Calculated properties

When PbPdF4 [I4/mcm] is calculated with r2SCAN+rVV10, the enthalpy of formation is -2.01 eV atom⁻¹.
We ran r2SCAN on ScRh2Zn3 intermetallic [P-3m1] and found that its enthalpy of formation is -0.52 eV atom⁻¹.
When BaTeI [Immm] is calculated with rev-vdW-DF2, the enthalpy of formation is -1.42 eV atom⁻¹.
We ran HSE06 on LaCd3N3 [P63/m] and found that its enthalpy of formation is -0.02 eV atom⁻¹.
When H4OGe2Br2 [R3m] is calculated with r2SCAN+rVV10, the enthalpy of formation is -0.48 eV atom⁻¹.
When NaHF2 [I4/m] is calculated with PBE, the enthalpy of formation is -2.21 eV atom⁻¹. Experimentally, NaHF2 (R-3m) has a formation enthalpy of -920.5 kJ/mol (298.15 K, evaluated thermochemical table).
We ran PBEsol on Zr3TiN4 [Pm-3m] (remark: doubtful) and found that its enthalpy of formation is -1.88 eV atom⁻¹.
When CsLiAlF5 (cesium lithium aluminum fluoride) [P-6m2] is calculated with r2SCAN, the enthalpy of formation is -3.44 eV atom⁻¹.
When TaRe3 intermetallic [Pm-3n] is calculated with PBE, the enthalpy of formation is 0.10 eV atom⁻¹.
When Sn2GeS4 [Cc] is calculated with r2SCAN, the enthalpy of formation is -0.41 eV atom⁻¹.
We ran PBE on BaHfB2O6 [C2/c] and found that its enthalpy of formation is -2.86 eV atom⁻¹.
When Sn2HfGeO8 [P2/m] is calculated with PBE, the enthalpy of formation is -1.96 eV atom⁻¹.
When BaS2 (barium sulfide) [C2/c] is calculated with r2SCAN+rVV10, the enthalpy of formation is -1.69 eV atom⁻¹.
We ran r2SCAN on LiAgSr2O4 (lithium silver strontium oxide) [P4/mmm] and found that its enthalpy of formation is -2.00 eV atom⁻¹.
We ran r2SCAN+rVV10 on K2InSb2 (potassium indium antimonide) [Cmcm] and found that its enthalpy of formation is -0.50 eV atom⁻¹.
When LiPd3Sn2 intermetallic [P6/mmm] is calculated with r2SCAN, the enthalpy of formation is -0.50 eV atom⁻¹.